Computed values

At the HSE06 level, TlSrCrCl6 in P-31c shows a computed band gap of 3.08 eV.
According to HSE06, InGaS3 in C2/m has a computed band gap of 2.26 eV. In the lab, InGaS3 (P61) shows a band gap of 2.73 eV (imaging spectroscopic ellipsometry).